DFT results

r²SCAN, harmonic run on Au [I-43d] finished: minimum optical phonon frequency at q = 0 (r2SCAN, imaginary given as negative) = 31 cm⁻¹, max. phonon frequency at q = 0 (r2SCAN, without NAC) = 141 cm⁻¹, minimum r2SCAN phonon frequency at cell-doubling zone-boundary points (negative if imaginary) = 32 cm⁻¹, largest imaginary phonon frequency (r2SCAN, given as negative, 0 if none) = 0 cm⁻¹, highest lattice vibrational frequency from the r2SCAN meta-GGA = 141 cm⁻¹, r²SCAN mean phonon frequency = 82 cm⁻¹
r²SCAN, harmonic run on orthorhombic perovskite InYO₃ finished: minimum optical phonon frequency at q = 0 (r2SCAN, imaginary given as negative) = 46 cm⁻¹, max. phonon frequency at q = 0 (r2SCAN, without NAC) = 630 cm⁻¹, minimum r2SCAN phonon frequency at cell-doubling zone-boundary points (negative if imaginary) = -30 cm⁻¹, largest imaginary phonon frequency (r2SCAN, given as negative, 0 if none) = -30 cm⁻¹, highest lattice vibrational frequency from the r2SCAN meta-GGA = 663 cm⁻¹; vs experiment: InYO3 (P63cm): highest zone-centre phonon = 611 cm⁻¹ (powder, 295 K, Raman)
r²SCAN, harmonic run on Ti2InC [P63/mmc], element: In finished: minimum optical phonon frequency at q = 0 (r2SCAN, imaginary given as negative) = 67 cm⁻¹, max. phonon frequency at q = 0 (r2SCAN, without NAC) = 632 cm⁻¹, minimum r2SCAN phonon frequency at cell-doubling zone-boundary points (negative if imaginary) = 43 cm⁻¹, largest imaginary phonon frequency (r2SCAN, given as negative, 0 if none) = 0 cm⁻¹, highest lattice vibrational frequency from the r2SCAN meta-GGA = 652 cm⁻¹, r²SCAN mean phonon frequency = 313 cm⁻¹
r²SCAN, harmonic run on titanium vanadium carbide TiV₅C₆ [C2/m] finished: minimum optical phonon frequency at q = 0 (r2SCAN, imaginary given as negative) = 136 cm⁻¹, max. phonon frequency at q = 0 (r2SCAN, without NAC) = 743 cm⁻¹, minimum r2SCAN phonon frequency at cell-doubling zone-boundary points (negative if imaginary) = 117 cm⁻¹, largest imaginary phonon frequency (r2SCAN, given as negative, 0 if none) = 0 cm⁻¹, highest lattice vibrational frequency from the r2SCAN meta-GGA = 744 cm⁻¹, r²SCAN mean phonon frequency = 429 cm⁻¹